Compound & Space group & System & Theory & Result & measured \\
\hline
Ba2PdGe2O7 & C2/c & - & r²SCAN & ρ 5.43 g/cm3; energy relative to the most stable decomposition products 55 meV/atom; cohesive energy 5.11 eV atom⁻¹ & - \\
Gd$_3$O$_4$ & C2/m, No. 12 & - & GGA-PBE & E$_f$ -3.24 eV atom⁻¹ & - \\
rock-salt TiC & Fm-3m & - & r²SCAN & atomic volume 10.1 A^3/atom & volume 10.13 Å³/atom (diffraction) \\
Pb2ScSbO6 & P312 & - & r²SCAN & electron effective mass m* 0.60 mₑ & - \\
LuOs2Si2 & I4/mmm & - & r²SCAN & atomic volume 16.3 A^3/atom & - \\
In4GaScN6 & Cm & - & PET-MAD-S 1.6 (machine-learned potential) & bulk elastic modulus 143 GPa & - \\
BAs, doped with 10^19.75 cm⁻³ Be, grown at 900 °C with anion share 1 and 10^0 bar of hydrogen & - & - & r2SCAN & log10 of the hole concentration in cm⁻³ 19.75; supersaturation of the dopant 0.111 eV & - \\
Sr$_3$Pt & Cmcm, No. 63 & - & r²SCAN & spectrally averaged (700–1350 nm) volume-normalised absorption of a small nanosphere in water 8.3 μm² per μm³; spectrally averaged (400–700 nm) volume-normalised absorption of a small nanosphere in water 43.7 μm² per μm³ & - \\
IrPtBe$_3$ & I4mm, No. 107 & - & r2SCAN+rVV10 & theoretical band gap E$_g$ 0.00 eV & - \\
La$_3$N$_2$Br$_3$ & Cmcm, No. 63 & - & GGA-PBE & ρ 5.37 g/cm3; energy relative to the most stable decomposition products -46 meV/atom; cohesive energy 5.26 eV atom⁻¹ & - \\
GaBPSb & P3m1, No. 156 & (0001)-plane biaxial strain: +3%, cell clamped out of plane & PBEsol+D3(BJ) & theoretical band gap E$_g$ 0.54 eV & - \\
Cs$_2$MnGeCl$_6$ & Fm-3m, No. 225 & - & r²SCAN & E$_f$ -1.72 eV atom⁻¹ & - \\